Calculated properties

## In2RhLi [Fm-3m]
PBEsol results
softest optical mode frequency at q = 0 (negative if unstable): 141.5 cm⁻¹
mean coefficient of linear thermal expansion at T = 300 K: 15.11 ppm/°C
mode-averaged Grüneisen parameter at T = 300 K: 2.027
heat capacity Cp at 300 K: 96.28 J/(mol K)
entropy at 298.15 K: 140.84 J/(mol K)

## RbInP2S6 [P312], element: Rb
PET-OMAD, harmonic (on a structure that the potential relaxed and DFT didn't) results
edge ratio ν_high/ν_low of the lowest-lying vibrational band gap predicted by an ML potential (1 for a gapless spectrum): 1.06
vibrational zero-point energy calculated with a machine learning force field: 42.7 meV atom⁻¹
vibrational contribution to the entropy at T = 298 K (ML potential): 329 J/(mol K)
lattice specific heat Cv at 298 K (harmonic phonons, ML potential): 217 J/(mol K)
average vibrational frequency of Rb from a machine-learning potential: 59 cm⁻¹
1D u_rms (Rb, 298 K, ML potential): 0.193 Å

## GaMoB [Cmcm]
PBEsol, quasi-harmonic to first order, at constant pressure, with the electrons' part, if any results
molar heat capacity Cp at 300 K using the PBEsol functional: 61.8 J/(mol K)

## chalcopyrite GaLiTe2
PET-OMAD-S (machine-learned potential) results
softest optical mode frequency at q = 0 (negative if unstable): 42.22 cm⁻¹
mean coefficient of linear thermal expansion at T = 300 K: 16.67 ppm/°C
mode-averaged Grüneisen parameter at T = 300 K: 1.054
heat capacity Cp at 300 K: 94.40 J/(mol K)
entropy at 298.15 K: 154.08 J/(mol K)
experiment: linear thermal expansion coefficient 9.8 10⁻⁶/K (chalcopyrite, 303 to 563 K, variable-temperature powder XRD)

## NbIr2Al [P4/mmm]
PBEsol results
softest optical mode frequency at q = 0 (negative if unstable): 106.3 cm⁻¹
mean coefficient of linear thermal expansion at T = 300 K: 7.004 ppm/°C
mode-averaged Grüneisen parameter at T = 300 K: 2.115
heat capacity Cp at 300 K: 94.36 J/(mol K)
entropy at 298.15 K: 123.64 J/(mol K)

## MgErF5 [Immm]
PBEsol, harmonic results
upper bound over lower bound of the lowest phononic bandgap from DFT-PBEsol (taken as 1 without a gap): 1
PBEsol zero-point energy: 52.4 meV atom⁻¹
PBEsol vibrational entropy S_vib at 298 K: 152.6 J/(mol K)

## CsCl-type AlNi
PBE results
mean coefficient of linear thermal expansion at T = 300 K: 12.82 ppm/°C
mode-averaged Grüneisen parameter at T = 300 K: 1.970
heat capacity Cp at 300 K: 46.48 J/(mol K)
entropy at 298.15 K: 53.56 J/(mol K)
experiment: linear thermal expansion coefficient 15.1 10⁻⁶/K (B2 (CsCl type)), heat capacity 10.984 cal/(mol K) (298 K), standard entropy 54.1 J/(mol K) (cubic, 298 K)

## CsCl-type AlCo, pressurized to 12 GPa
PET-OMAD-S (machine-learned potential) results
mean coefficient of linear thermal expansion at T = 300 K: 7.745 ppm/°C
mode-averaged Grüneisen parameter at T = 300 K: 1.673
heat capacity Cp at 300 K: 41.98 J/(mol K)
entropy at 298.15 K: 37.82 J/(mol K)
experiment: AlCo (cubic, Pm-3m) at ambient pressure: standard entropy 54.4 J/(mol K) (298 K)

## nickeline (NiAs) [P63/mmc]
PBEsol results
entropy at 298.15 K: 66.62 J/(mol K)
experiment: standard entropy 45.38 J/(mol K) (single crystal, 298.15 K)

## VAlO4 [Cmcm]
PBEsol, harmonic results
upper bound over lower bound of the lowest phononic bandgap from DFT-PBEsol (taken as 1 without a gap): 1.1
PBEsol zero-point energy: 83.5 meV atom⁻¹
PBEsol vibrational entropy S_vib at 298 K: 86.4 J/(mol K)

## rock salt PbS
PBEsol results
mean coefficient of linear thermal expansion at T = 300 K: 18.47 ppm/°C
mode-averaged Grüneisen parameter at T = 300 K: 2.136
heat capacity Cp at 300 K: 50.00 J/(mol K)
entropy at 298.15 K: 88.54 J/(mol K)
experiment: linear thermal expansion coefficient 20.4 10⁻⁶/K (cubic, single crystal, temperature range uncertain), Grüneisen parameter 1.94 (derived from expansion, compressibility and heat capacity), heat capacity 47.8 J/(mol K) (NaCl type, 300 K), standard entropy 91.3 J/(mol K) (cubic, 298 K)

## LaC6 [R-3m], element: La
PBEsol, harmonic results
upper bound over lower bound of the lowest phononic bandgap from DFT-PBEsol (taken as 1 without a gap): 1
PBEsol zero-point energy: 139.5 meV atom⁻¹
PBEsol vibrational entropy S_vib at 298 K: 82.6 J/(mol K)
constant-volume heat capacity at 298 K (PBEsol, harmonic approximation): 82.6 J/(mol K)
phonon band centre of the La sublattice (DFT-PBEsol): 92 cm⁻¹
single-axis r.m.s. vibration amplitude of lanthanum at 298 K calculated with the PBEsol functional: 0.099 Å

## BeLiP [P4/nmm]
PBEsol results
entropy at 298.15 K: 52.98 J/(mol K)

## γ-VH2 [Fm-3m]
PBEsol results
softest optical mode frequency at q = 0 (negative if unstable): 1210 cm⁻¹
mean coefficient of linear thermal expansion at T = 300 K: 4.886 ppm/°C
mode-averaged Grüneisen parameter at T = 300 K: 1.124
heat capacity Cp at 300 K: 27.174 J/(mol K)
entropy at 298.15 K: 26.856 J/(mol K)

## CdO [Fm-3m], at 4 GPa
PBEsol results
mean coefficient of linear thermal expansion at T = 300 K: 10.42 ppm/°C
mode-averaged Grüneisen parameter at T = 300 K: 1.794
heat capacity Cp at 300 K: 44.96 J/(mol K)
entropy at 298.15 K: 55.16 J/(mol K)
experiment: CdO (Fm-3m) at ambient pressure: linear thermal expansion coefficient 14 10⁻⁶/K (300 K, handbook value), heat capacity 43.43 J/(mol K), standard entropy 55 J/(mol K) (298 K)

## AgCaNaC4 [R3m]
PBEsol, harmonic results
upper bound over lower bound of the lowest phononic bandgap from DFT-PBEsol (taken as 1 without a gap): 1.08
PBEsol zero-point energy: 72.3 meV atom⁻¹
PBEsol vibrational entropy S_vib at 298 K: 199.5 J/(mol K)

## B2 AuZn [Pm-3m]
PBEsol, quasi-harmonic to first order, at constant pressure results
molar heat capacity Cp at 300 K using the PBEsol functional: 52.8 J/(mol K)
experiment: heat capacity 52.6 J/(mol K) (298 K)

## Ru2LaSi2 [Fmmm]
PBEsol results
mean coefficient of linear thermal expansion at T = 300 K: 6.700 ppm/°C
mode-averaged Grüneisen parameter at T = 300 K: 1.259
heat capacity Cp at 300 K: 113.20 J/(mol K)
entropy at 298.15 K: 137.80 J/(mol K)

## Ir
PET-OMAD-S (machine-learned potential) results
mean coefficient of linear thermal expansion at T = 300 K: 6.887 ppm/°C
mode-averaged Grüneisen parameter at T = 300 K: 2.819
heat capacity Cp at 300 K: 24.31 J/(mol K)
entropy at 298.15 K: 34.27 J/(mol K)
experiment: linear thermal expansion coefficient 6.5 10⁻⁶/K (273 to 373 K), Grüneisen parameter 2.4 (close-packed), heat capacity 25.2 J/(mol K) (fcc, 298 K), standard entropy 8.5 cal/(mol K) (298 K)

## PbSnTe2 [P4/mmm]
PBEsol results
heat capacity Cp at 300 K: 103.20 J/(mol K)
entropy at 298.15 K: 211.36 J/(mol K)

## KYSe2 [R-3m]
PET-OMAD-S (machine-learned potential) results
softest optical mode frequency at q = 0 (negative if unstable): 97.75 cm⁻¹
mean coefficient of linear thermal expansion at T = 300 K: 17.06 ppm/°C
linear thermal expansivity normal to the c-axis at 300 K: 22.38 ppm/°C
αc at 300 K: 6.435 ppm/°C
mode-averaged Grüneisen parameter at T = 300 K: 1.405
heat capacity Cp at 300 K: 98.60 J/(mol K)

## Zr3Ni3Sb4 [I-43d], element: Sb
r²SCAN+rVV10, harmonic, at constant volume results
harmonic heat capacity CV at 298 K (r2SCAN): 236 J/(mol K)

## Cu3PoS3Cl [R3m], element: Cu
PBEsol, harmonic, at constant volume results
constant-volume heat capacity at 298 K (PBEsol, harmonic approximation): 185.6 J/(mol K)

## Ru2Al3 [I4/mmm]
PBEsol results
softest optical mode frequency at q = 0 (negative if unstable): 145.9 cm⁻¹
mean coefficient of linear thermal expansion at T = 300 K: 8.099 ppm/°C
mode-averaged Grüneisen parameter at T = 300 K: 1.712
heat capacity Cp at 300 K: 111.20 J/(mol K)
entropy at 298.15 K: 116.25 J/(mol K)